Bi2SiO5 (Cmc21); r2SCAN with HSE06 band edges; p-type pinning energy E_pin(p) − E_VBM 1.22 eV; n-type Fermi-level limit below the conduction band edge 0.71 eV
glassy O0.6667Hf0.3333, Hf-site Se, average over sites; HSE06 hybrid DFT (remark: this method missed its lab check; a learned potential made the glass; only 2 of 5 sites gave a value); +1 → +2 charge transition level above the valence band top, atoms fixed in the relaxed structure of charge state +1 0.13 eV; vertical charge transition level below the CBM, charge +1 to +2 5.50 eV; 0 → -1 charge transition level above the valence band top, atoms fixed in the relaxed structure of charge state 0 5.49 eV; vertical charge transition level below the CBM, charge 0 to -1 0.09 eV
BaRhIn3Sn (Pmma); r2SCAN meta-GGA; theoretical band gap including spin-orbit coupling 0.00 eV
Ge5SeS4 (C2/m); r2SCAN + SOC (remark: The undoped crystal's own electrons and holes change the coefficient by 10 μV/K or more up to 10¹⁸ per cm³ at 300 K, up to 10¹⁹ at 600 K and up to 10¹⁹ at 900 K, and the second set's often at heavier doping and lower temperature too. Those values hang on the gap, and on giving electrons and holes the same relaxation time. r2SCAN usually makes a gap too narrow. HSE06 gives these bands a gap of 0.14 eV); σ/τ (undoped, best-conducting axis, 300 K) 1.2 ×10¹⁸ per Ω m s; σ/τ (undoped, best-conducting axis, 600 K) 3.9 ×10¹⁸ per Ω m s; σ/τ (undoped, best-conducting axis, 900 K) 7.9 ×10¹⁸ per Ω m s; undoped conductivity-to-relaxation-time ratio in the second most conductive principal direction at 300 K 1.1 ×10¹⁸ per Ω m s; undoped conductivity-to-relaxation-time ratio in the second most conductive principal direction at 600 K 3.7 ×10¹⁸ per Ω m s; undoped conductivity-to-relaxation-time ratio in the second most conductive principal direction at 900 K 7.9 ×10¹⁸ per Ω m s
clinobarylite (BaBe2Si2O7), Be-site Ni; r2SCAN with HSE06 band edges; zero-phonon line (ZPL) for hole capture at q = -1 5.02 eV; Franck–Condon shift for hole capture at charge -1 1.65 eV; mean phonon energy Eph for capture of a hole by the -1 charge state 65 meV; lower bound on the HR factor for hole capture at charge -1 25.4; peak emission energy Eem for hole capture at charge -1 (if radiative) 3.37 eV
(2 1 1) L21 Rh2MnGe surface; r2SCAN meta-GGA; electron work function 4.22 eV
monoclinic Bi4 O17 Ra8 (Cm); HSE06 hybrid DFT; theoretical VBM–CBM gap 1.90 eV
orthorhombic Ni4 Si1 Sm1 (Cmmm); r2SCAN meta-GGA; a-axis plasma energy 3.8 eV; plasma frequency along the b axis 5.0 eV; plasma energy along the c axis 4.3 eV
tetragonal Ag1 Al4 Au3 Y2 (P-4m2); PBEsol + SOC; a-axis resistivity at 300 K 17 μΩ-cm; c-axis resistivity at 300 K 36 μΩ-cm
MgYCo4 (F-43m); rVV10; magnetic moment per atom 0.76 μB per atom
cubic ordered Sn0.125Ge0.875 (P-43m); r2SCAN meta-GGA; theoretical band gap including spin-orbit coupling 0.00 eV [lab value: Sn0.125Ge0.875 (alloy, Fd-3m): band gap 0.44 eV (film, 295 K, micro-photoluminescence peak of the direct band-edge emission)]
orthorhombic Cu1 F8 Na1 Ni2 (Cmmm); HSE06 hybrid DFT; highest Ni on-site moment magnitude within atom-centered spheres 1.71 μB; highest Cu on-site moment magnitude within atom-centered spheres 1.25 μB
orthorhombic Au5 Mn3 (Cmmm), under 6 GPa; DFT (PBEsol); magnetic moment per atom 1.50 μB per atom
monoclinic F1 P1 S3 (Pc); r2SCAN+rVV10 and r2SCAN; dominant Raman mode frequency 58 cm-1; area % of the strongest Raman peak 20; scattering efficiency of the strongest Raman line 1100 ×10⁻⁹ per cm per sr; Raman scattering efficiency dS/dΩ summed over all modes 5700 ×10⁻⁹ per cm per sr; mean optical dielectric constant 3.93
hexagonal Cd1 Cu1 Dy1 (P-62m); r2SCAN meta-GGA; C11 121 GPa; C12 52.1 GPa; C13 70.1 GPa; C33 97.9 GPa; C44 47.8 GPa
orthorhombic Ce1 Cu1 S3 Tl1 (Cmcm); r2SCAN meta-GGA; mh* along a 1.1 m₀; m*h,b 2.7 m₀; mh* along c 6.1 m₀
cubic copper(I) tetracyanoborate (P-43m), -1% equibiaxial strain in (110); HSE06 hybrid DFT; crystallographic density Dx 1.851 g/cm³; average nearest-neighbor distance ⟨dNN⟩ 1.276 Å; shortest C–neighbor distance in the first coordination shell 1.151 Å; distance from C to its farthest first-shell neighbor 1.151 Å; strain perpendicular to the (110) plane 1.391 % [lab value: unstrained CuBC4N4 (P-43m): density 1.94 g/cm³ (experimental density, not X-ray)]
orthorhombic Co1 Fe6 W1 (Fmmm); HISS; DOS within ~0.2 eV of EF 0.428 states/eV per atom; spin polarization around the Fermi energy -4.25 %; largest local spin magnetic moment μ_spin 3.033 μB
Bi8As16O35 (P1); r2SCAN+rVV10; G-modulus 20 GPa; Young's modulus of elasticity 48 GPa
rhombohedral ordered Hf0.5Zr0.5N (R-3m); r2SCAN meta-GGA; density of states at the Fermi level with spin-orbit coupling 0.31 per eV per atom; binding energy per atom relative to free atoms (SOC included) 7.21 eV per atom
monoclinic Au1 Cu3 Zn6 (P21/m); r2SCAN meta-GGA; N_3d(EF) of Cu in states/(eV·Cu atom) 0.074; N_5d(EF) of Au in states/(eV·Au atom) 0.061; N_3d(EF) of Zn in states/(eV·Zn atom) 0.006
monoclinic Co2 Ni1 Se6 (C2/m); r2SCAN+rVV10; real relative permittivity (n² − k²) at 633 nm 2.1; imaginary part of the dielectric constant at a wavelength of 633 nm 17
MgCN2 (R-3m), holes; HSE06 + SOC; peak thermoelectric power factor per relaxation time at 300 K 15 ×10¹⁰ W/(m K² s); peak thermoelectric power factor per relaxation time at 600 K 43 ×10¹⁰ W/(m K² s); peak thermoelectric power factor per relaxation time at 900 K 71 ×10¹⁰ W/(m K² s)
monoclinic ordered Ga0.75Al0.25N (Pm), N-site C, on the 1a site, fractional coordinates 0.88, 0, 0.67; r2SCAN with HSE06 band edges; zero-phonon line energy E_ZPL for capture of an electron by the defect with charge 0 2.47 eV; Franck-Condon shift dFC for capture of an electron by a center of charge 0 0.36 eV; average phonon energy for electron capture in charge state 0 65 meV; S (Huang–Rhys, lower bound) for e⁻ capture at q = 0 5.5; Eem (radiative e⁻ capture, initial charge 0) 2.12 eV